Calculated properties

r2SCAN+rVV10 gives Ba2NiCu in R3m an electrons per atom (filled shells, Ba 5p) of 6.0, a band centre from the Fermi level (filled shells, Ba 5p) of -14.10 eV, an electrons per atom (filled shells, Ni 3d) of 9.1, a band centre from the Fermi level (filled shells, Ni 3d) of -1.33 eV, an electrons per atom (filled shells, Cu 3d) of 9.8 and a band centre from the Fermi level (filled shells, Cu 3d) of -3.08 eV. r2SCAN meta-GGA gives Ca2Ni2GaC in Immm a mean interband ε2 from 800 to 2500 nm of 13. r2SCAN meta-GGA gives HfTiTa6Si4 in Amm2 a density of states within about 0.4 eV of the Fermi level of 0.543 states/eV per atom, a highest zone-centre vibration of the computed cell of 434.1 cm⁻¹ and an energy of mixing from HfTa3Si2 and TiTa3Si2 in the Fmm2 structure of 0.485 meV/atom. r2SCAN meta-GGA gives MgZrNi2 in P4/mmm a volume of 15.5 Å³/atom. r2SCAN+rVV10 predicts that the (130) face of Sr2MgBiSb in Cmc21 (outermost layer Sr, subsurface Mg, from the bulk band edges) has a surface ionization energy of 3.31 eV. r2SCAN meta-GGA gives GeN in Pnnm a density of 4.90 g/cm³ and a cohesive energy of 4.37 eV/atom. r2SCAN meta-GGA predicts that TlV2S4 in Imm2 has an electron effective mass of 2.50 m_e. r2SCAN meta-GGA gives PrAg2Ge2 in I4/mmm a resistivity times mean free path along worst axis of 23.5 ×10⁻¹⁶ Ω m². HSE06 + spin-orbit coupling gives hole carriers in Na2UTeO7 in Ama2 (remark: The holes are so heavy that they may hop rather than move in bands, which the calculation assumes) a highest power factor over relaxation time (300 K) of 7.9 ×10¹⁰ W/(m K² s), a highest power factor over relaxation time (600 K) of 8.8 ×10¹⁰ W/(m K² s) and a highest power factor over relaxation time (900 K) of 7.9 ×10¹⁰ W/(m K² s). r2SCAN meta-GGA gives UMo6S8 in R-3 a largest atomic moment of 2.40 μB, a magnetisation of 0.00 T, a size of the spin polarisation at Fermi level of 0.00 % and a lead of parallel spins over the best other order of -6 meV per magnetic atom. r2SCAN+rVV10 predicts that a tetragonal Si3Ge (110) [diamond structure (100)]/hexagonal MgTe (11-20) junction has a shortest distance across of 2.57 Å and an interface dipole of -0.541 eV. HSE06 + spin-orbit coupling predicts that n-type carriers in NaYS2 in R-3m has a Seebeck coefficient at 900 K (doping 1e+18 per cm³) of -680 μV/K, a Seebeck coefficient at 900 K (doping 1e+19 per cm³) of -482 μV/K, a Seebeck coefficient at 900 K (doping 1e+20 per cm³) of -287 μV/K and a Seebeck coefficient at 900 K (doping 1e+21 per cm³) of -118 μV/K. r2SCAN+U and HSE06 gives Ba2AlMoO6 in I4/mmm a strongest infrared line of 278 cm-1, a strongest infrared line's intensity of 5884 km/mol, a total infrared intensity of 12202 km/mol and a highest polar longitudinal frequency of 723 cm-1. rMS-RPBEl predicts that CeSb in Fm-3m has a largest spin moment on one atom of 0.798 μB. In experiments on CeSb (Fm-3m), the ordered moment is 2 μB (magnetically ordered phases, for Ce, quoted from earlier experiments). PET-OMat-S (machine-learned potential) predicts that Ag4In in I4/m has a volume of 18.8 Å³/atom. r2SCAN meta-GGA predicts that BaAu2Al3 in C2/m has a width of hyperbolic range of 0.00 eV and a mean interband ε2 from 800 to 2500 nm of 41. r2SCAN meta-GGA gives ScTiPt2Cu2Al2 in P-4m2 a states at the Fermi level of 0.49 per eV per atom. HSE06 hybrid DFT gives Na4CuPoO6 in C2/c a calculated band gap of 2.30 eV. r2SCAN meta-GGA predicts that Sc3Ge4 in Cmcm has an elastic constant (C44) of 59.3 GPa, an elastic constant (C55) of 74.0 GPa and an elastic constant (C66) of 61.9 GPa. B3LYP gives Eu3Fe5O12 garnet a bulk modulus of 150 GPa. Experiment gives it a bulk modulus of 155 GPa (garnet, single crystal, 298 K, from single-crystal stiffnesses). HSE06 hybrid DFT gives Na3VO4 in Pmn21 a calculated band gap of 5.75 eV. r2SCAN meta-GGA gives the (100) face of UNi4Sn in F-43m (outermost layer a half layer of U, subsurface 2 Ni) a surface energy of 1.40 J/m2. r2SCAN meta-GGA predicts that NbVRhPt in Pmmm has a formation energy of -0.57 eV/atom. r2SCAN meta-GGA predicts that La2Ni4PdP3 in P-4m2 has an interband ε2 (3 eV) of 11 and an interband ε2 (5 eV) of 8.7. r2SCAN meta-GGA predicts that Mg3Y2CuAu in P1 (remark: doubtful: the cells may differ in a second way, such as a distortion that only some of them made, so their differences needn't come from the stated change) has a density of states within about 0.4 eV of the Fermi level of 0.554 states/eV per atom and an energy relative to the Amm2 order of -0.278 meV/atom. r2SCAN meta-GGA predicts that alpha-CaF2 (-2.25% [111] uniaxial strain) has a lowest optical phonon at the zone centre (negative if imaginary) of 268.1 cm⁻¹, a mean lattice thermal conductivity at 300 K of 12.66 W/(m K), a lattice thermal conductivity across the c axis at 300 K of 12.04 W/(m K), a lattice thermal conductivity along the c axis at 300 K of 13.89 W/(m K) and a mean lattice thermal conductivity at 300 K with a single isotope of each element of 12.75 W/(m K). Experiment gives unstrained CaF2 (Fm-3m) a thermal conductivity of 10 W/(m K) (295 K) and a thermal conductivity of 9.7 W/(m K). Experiment gives unstrained CaF2 (fluorite, Fm-3m) a thermal conductivity of 9.71 W/(m K). r2SCAN meta-GGA gives La7Sn3C2 in Cmmm a reflectance (450 nm) of 46 %, a reflectance (550 nm) of 47 %, a reflectance (633 nm) of 49 % and a reflectance (650 nm) of 49 %. r2SCAN meta-GGA gives SrCa2GeN in P4/mmm a states at the Fermi level per eV per atom of its element (Sr 4d) of 0.49, a states at the Fermi level per eV per atom of its element (Ca 3d) of 0.23, a states at the Fermi level per eV per atom of its element (Ge 4s) of 0.008, a states at the Fermi level per eV per atom of its element (Ge 4p) of 1.61 and a states at the Fermi level per eV per atom of its element (N 2p) of 0.31. r2SCAN meta-GGA gives NaMnSeS in Pmmn an energy above hull of 1 meV/atom, a cohesive energy of 3.52 eV/atom and a density of 3.87 g/cm³. HSE06 + spin-orbit coupling predicts that n-type carriers in ZnWN2 in P63mc has a Seebeck coefficient at 300 K (doping 1e+18 per cm³) of -496 μV/K, a Seebeck coefficient at 300 K (doping 1e+19 per cm³) of -303 μV/K, a Seebeck coefficient at 300 K (doping 1e+20 per cm³) of -141 μV/K and a Seebeck coefficient at 300 K (doping 1e+21 per cm³) of -47 μV/K. HSE06 hybrid DFT predicts that Cu4LiAl in C2/m has a density of states within about 0.2 eV of the Fermi level of 0.242 states/eV per atom. r2SCAN meta-GGA predicts that Dy2NiAs2 in P63/mmc has an interband ε2 (3 eV) of 10 and an interband ε2 (5 eV) of 9.5.